Calculations on Ag5Zn2Ga4 (C2/m) with r2SCAN meta-GGA yield an unscreened Drude plasma energy of 5.83 eV, a lowest of the three principal unscreened plasma energies of 5.31 eV, a lowest plasmon energy ħω_pl of 11.88 eV, a −ε′/ε″ (633 nm) of 0.66, a solar absorptance of an opaque sample of 24 % and a T_vis of a 10 nm film of 15 %.
Calculations on BaSrMg2 (P4/mmm) with r2SCAN meta-GGA yield a C_abs/V of a small sphere in water (400–700 nm) of 30 μm²/μm³ and a C_abs/V of a small sphere in water (700–1350 nm) of 11 μm²/μm³.
Calculations on Rb4AuBr3 (Cmmm) with HSE06 hybrid DFT yield a calculated min. direct gap of 3.919 eV.
Calculations on Ca3PbTi4O12 (Pm) with the Bethe-Salpeter equation (on r²SCAN's bands) yield a BSE binding energy of the lowest singlet exciton of 0.267 eV and an energy spacing from the lowest singlet exciton (S1) to the first nondark one of 94 meV.
Calculations on rhombohedral BaCa₂Pt₇B₂ (R3̄m) with r2SCAN meta-GGA yield a cell volume per atom of 17.2 Å^3/atom.
Calculations on the (0 0 1) face of tetragonal silver tetrathioarsenate (Ag₃AsS₄) (I4̄2m) (terminated by a half-occupied layer of Ag over 2 S) with r2SCAN meta-GGA yield a surface formation energy of 0.26 J/m^2.
Calculations on Na4Sc3VTe8 (R-3m) with r²SCAN+rVV10 yield a magnetic moment of 0.13 μB/atom.
With r²SCAN+rVV10, harmonic, we obtain for marcasite-type ruthenium diantimonide (Pnnm) (element: Sb) a r2SCAN+vdW rms vibrational amplitude of Sb per Cartesian direction at 298 K of 0.064 Å.
Calculations on trigonal Ba₃RuFe₂Se₉ (P3̄m1) with OFR2 yield a density of electronic states g(E) within roughly 0.4 eV on either side of the Fermi level of 0.833 states/eV per atom, a degree of spin polarisation around EF of -26.76 % and a maximum spin magnetic moment on a single atom of 2.897 μB.
With r2SCAN meta-GGA, we obtain for Mg2Ag2Ga (Cmc21) an imaginary dielectric function ε2 (interband only) at 0.5 eV of 86, an imaginary dielectric function ε2 (interband only) at 0.75 eV of 83, an imaginary dielectric function ε2 (interband only) at 1 eV of 64, an imaginary dielectric function ε2 (interband only) at 1.25 eV of 42, an imaginary dielectric function ε2 (interband only) at 1.5 eV of 29 and an imaginary dielectric function ε2 (interband only) at 2 eV of 17.
Calculations on hexagonal Sc₃RuGa₃Ge₂ (P6̄2m) with r2SCAN meta-GGA yield an electric field gradient Vzz at Sc of -1.57 ×10²¹ V/m², an electric field gradient asymmetry η at the scandium nucleus of 1, an absolute value of eQV_zz/h at the scandium nucleus of 8.35 MHz, a position of the highest-frequency peak in the scandium NQR spectrum of 1.60 MHz, an electric field gradient Vzz at Ru of 2.79 ×10²¹ V/m² and an electric field gradient asymmetry η at the ruthenium nucleus of 0.00.
Calculations on trigonal RbAlSe₂O₈ (P3̄m1) with SevenNet-l3i5 (machine-learned potential) yield a cell volume per atom of 16.9 Å^3/atom.
Calculations on substitutional phosphorus on the silicon site (site 2 of 5) in monoclinic Ge₉Si₅ (Cm) (1 out of 15) with HSE06 hybrid DFT (remark: doubtful: it includes the strain energy of another functional's geometry) yield an energy of substitution of 0.81 eV.
With HSE06 hybrid DFT, we obtain for cubic GaAlGe (F4̄3m) a calculated VBM–CBM gap of 0.00 eV.
Calculations on Sr2ScGaTe5 (Cmc21) with r²SCAN+rVV10 yield a Te 5s-band center vs. VBM (occupied states) of -10.50 eV, a number of electrons in occupied 5p states per Te atom of 4.8 and a Te 5p-band center vs. VBM (occupied states) of -1.98 eV.
With rVV10, we obtain for TiVSn2S8 (P-3m1) (-1.2% biaxial strain in the (0001) plane) a cell volume per atom of 21.0 Å^3/atom.
With r2SCAN meta-GGA, we obtain for tetragonal YNi₂Ga₂ (I4/mmm) a NN Ni–Ga separation of 2.35 Å and a NN Y–Ga separation of 3.11 Å.
With r2SCAN meta-GGA, we obtain for cubic Hf₆GaSn (Pm3̄) a d ln M/d ln V of -1.53 and a bulk modulus (K) of 115 GPa.
With r²SCAN+U, we obtain for tetragonal CaFeSn₂O₆ (P4₂/nmc) an elastic shear modulus of 90.0 GPa, a Young's modulus E of 232 GPa, a Poisson's ratio ν of 0.29, a crystallographic density Dx of 6.03 g/cc, a bulk modulus (K) of 184 GPa and a universal anisotropy index A^U of 0.03.
Calculations on triclinic C₁₆H₁₉CrS₂ (P1̄) with r²SCAN+rVV10 yield a formation enthalpy of -0.11 eV per atom.
With DD-r²SCANH, we obtain for cubic Fr₂TlAlF₆ (Fm3̄m) a calculated maximum bandgap in the neighbourhood of the Fermi energy of 8.758 eV and a calculated occupied-unoccupied gap of 8.758 eV.
With r2SCAN meta-GGA, we obtain for orthorhombic Pd₈Zn₉ (Immm) a magnetic moment of 0.00 μB/atom.
Calculations on monoclinic AlRhCl₆ (C2) with r²SCAN+rVV10 yield a number of electrons in occupied 3p states per Al atom of 1.5, a number of electrons in occupied 4d states per Rh atom of 7.6, a Rh 4d-band center vs. VBM (occupied states) of -2.10 eV, a number of electrons in occupied 3p states per Cl atom of 5.3 and a Cl 3p-band center vs. VBM (occupied states) of -2.88 eV.
With r²SCAN+rVV10, we obtain for triclinic C₂₁H₁₄N₄ (P1̄) an average Bader charge of C of 0.19 e, an average Bader charge of H of 0.07 e and an average Bader charge of N of -1.22 e.
Calculations on orthorhombic Rb₂TiBr₅ (Pmmm) with r²SCAN+U+rVV10 yield a ΔE to next VB (same spin) of 0.45 eV.
With r²SCAN with HSE06 band edges, we obtain for interstitial H in ZnC2O4 (P21/c) a ZPL position for hole capture by a center of charge -1 of 2.95 eV.
With r²SCAN-L, we obtain for Hf2Al (P63/mmc) a formation enthalpy of -0.29 eV per atom.
With TASK, we obtain for LiCd2GaTe4 (I-42m) (remark: doubtful) an electron effective mass m* of 0.24 m₀.
Calculations on triclinic GaSeTe (P1) with r2SCAN meta-GGA yield a calculated min. direct gap of 1.035 eV.
Calculations on brownmillerite Sr₂In₂O₅ (Ima2) (uniaxially strained by -1% along [001]) with r2SCAN meta-GGA yield a length of lattice vector a of 15.92 Å, a lattice parameter b of 6.080 Å, a c lattice constant of 5.778 Å, a crystallographic density Dx of 5.759 g/cc, a mean nearest-neighbour (NN) spacing of 2.162 Å and a minimum first-shell coordination distance d_min of In of 2.026 Å. In experiments on Sr2In2O5 (Ima2), a = 15.84, b = 6.049, c = 5.81 Å (diffraction, on the paper's own axes).
With DFT-LDA, we obtain for cubic NbRhCo₄ (F4̄3m) (parallel (FM) spin order) a density of electronic states g(E) within roughly 0.2 eV on either side of the Fermi level of 1.590 states/eV per atom, a degree of spin polarisation around EF of -61.58 % and a maximum spin magnetic moment on a single atom of 1.381 μB.
Calculations on pyrite-type ZnSe2 (Pa-3) with r2SCAN meta-GGA yield a crystallographic density Dx of 5.910 g/cc, a mean nearest-neighbour (NN) spacing of 2.462 Å, a length of lattice vector a of 6.308 Å and an average distance from the Se site to its first coordination shell of 2.367 Å. In the lab, it shows a = 6.29 Å (pyrite, synthesized under high pressure).